Simulation summary

Formula, Symmetry, System, Functional, Remark, Result, measured
Al0.375Ga0.625As0.375Sb0.625/Al0.0625Ga0.9375As0.25Sb0.75 on InP(001), -, -, HSE06+SOC, -, Ec(Al0.0625Ga0.9375As0.25Sb0.75) - Ec(Al0.375Ga0.625As0.375Sb0.625) -0.199 eV; Ev(Al0.375Ga0.625As0.375Sb0.625) - Ev(Al0.0625Ga0.9375As0.25Sb0.75) -0.265 eV; theoretical energy gap of Al0.375Ga0.625As0.375Sb0.625 1.163 eV; theoretical energy gap of Al0.0625Ga0.9375As0.25Sb0.75 0.699 eV, -
Hg4ZnSe5, R3m, -, r2SCAN, -, crystal density 7.46 g/cm^3; energy relative to the most stable decomposition products 26 meV atom⁻¹; crystal binding energy relative to isolated atoms 1.95 eV/atom; electronic density of states at the Fermi level N(EF) 0.00 per eV per atom, -
gallium antimonate, "Cmmm, no. 65", -, r2SCAN, -, theoretical smallest direct gap 1.93 eV, -
Zn3Al2Te6, "R3, no. 146", -, HSE06, -, theoretical smallest direct gap 2.46 eV; theoretical band gap with SOC 2.22 eV, -
YMg3Pd2, "P6/mmm, no. 191", -, r2SCAN, -, lightness in the CIE L*a*b* color space 81; CIELAB red-green coordinate a* 7; CIELAB b* 14; C* 16, -
ScZr2In, P4/mmm, -, r2SCAN, -, small-sphere absorption in water over the 400–700 nm range 19 μm²/μm³; small-sphere absorption in water over the 700–1350 nm range 4.1 μm²/μm³, -
HgIn4As4Se, R3m, "Se vacancy, in the growth that favours it most", r2SCAN+rVV10 with HSE06 band edges, further charges may be stable, energy of formation for net charge +2 with the electron chemical potential at the VBM 0.90 eV; energy of formation for net charge 0 with the electron chemical potential at the VBM 1.18 eV, -
RhInSn, "F-43m, no. 216", -, r2SCAN, -, density of states at the Fermi energy 0.47 per eV per atom, -
Tl3AsS4, Pnma, -, r2SCAN, -, atomic volume 29 Å³ per atom, volume = 27.39 Å³/atom (diffraction)
HfZr6N7, "C2/m, no. 12", "O_i^0 defect, supercell size: 28 atoms, reference: pure elements", BEEF-vdW, doubtful: it includes the strain energy of another functional's geometry, defect formation enthalpy ΔHf -0.3 eV, -
MgGaSiN3, "Cc, no. 9", -, r2SCAN, -, crystal density 4.18 g/cm^3; energy relative to the most stable decomposition products 12 meV atom⁻¹; crystal binding energy relative to isolated atoms 5.05 eV/atom, -
Pt2ZrIn, "Fm-3m, no. 225", -, r2SCAN, -, real permittivity ε′ at 633 nm 0.50; imaginary relative permittivity (2nk) at 633 nm 7.9, -
LiCe2PuS5, "Cmc2_1, no. 36", -, r2SCAN, -, distance to the convex hull 51 meV atom⁻¹; crystal binding energy relative to isolated atoms 5.21 eV/atom; crystal density 5.68 g/cm^3; ΔHf (incl. SOC) -2.147 eV/atom, -
Al2Ge2O7, "C2/c, no. 15", electrons in the conduction band, HSE06+SOC, -, thermopower S with 1e+18 carriers/cm³ at 300 K -376 μV K⁻¹; thermopower S with 1e+19 carriers/cm³ at 300 K -188 μV K⁻¹; thermopower S with 1e+20 carriers/cm³ at 300 K -56 μV K⁻¹, -
La2Zr2O7, Fd-3m, -, r2SCANh, -, magnetic moment per atom 0.0 Bohr magnetons per atom, -
LaY6Te8, "Fm-3m, no. 225", -, r2SCAN+rVV10, -, lightness in the CIE L*a*b* color space 49; CIELAB red-green coordinate a* -9; CIELAB b* -10; C* 14, -
CsKRb2Li4Te4, "I4mm, no. 107", -, r2SCAN+D4, -, softest optical mode frequency at q = 0 (negative if unstable) 53.46 cm-1; average high-frequency dielectric constant 4.158; direction-averaged n(0) 2.039; birefringence (ne − no) -0.069, -
Ca2IrGa7, "P-4m2, no. 115", -, r2SCAN, -, "number of electrons in occupied 5d states per Ir atom 8.2; iridium 5d band centre (filled states only, Fermi level at zero) -2.46 eV; number of electrons in occupied 4s states per Ga atom 1.1; gallium 4s band centre (filled states only, Fermi level at zero) -7.00 eV; number of electrons in occupied 4p states per Ga atom 2.3; gallium 4p band centre (filled states only, Fermi level at zero) -3.63 eV", -
calcium zirconium phosphate, "R-3, no. 148", -, r2SCAN, -, high-frequency relative permittivity 2.87; phonon contribution to the static permittivity 6.29; real part of the refractive index 1.69; birefringence 0.005; sub-bandgap reflectance 0.066; αe 46.9 Å³ per formula unit, -
Au4Ga2Sn5, C2/m, -, r2SCAN, -, "number of electrons in occupied 5d states per Au atom 9.6; gold 5d band centre (filled states only, Fermi level at zero) -5.19 eV; number of electrons in occupied 4s states per Ga atom 1.4; gallium 4s band centre (filled states only, Fermi level at zero) -6.10 eV; number of electrons in occupied 4p states per Ga atom 2.0; gallium 4p band centre (filled states only, Fermi level at zero) -4.18 eV", -
thallium(I) arsenate, "P6_3, no. 173", -, r2SCAN+rVV10, -, ΔEf -1.2 eV/atom, -
Y6Pt13Al4(211) surface, "Im-3m, no. 229", "terminated by Pt over Y, a half layer of Al and Y2Pt2", r2SCAN, -, "surface relaxation Δz of the outer Pt atoms (relative to the slab center, outward positive) -0.20 Å", -
TiAu2Zn3, C2/m, -, r2SCAN, -, density of states at the Fermi energy 0.35 per eV per atom, -
NaBi2US6, "R3, no. 146", -, r2SCAN+rVV10, -, onset of opposite-spin states below the top of the valence band 0.10 eV; width of the fully spin-polarized energy window above the CBM 0.36 eV, -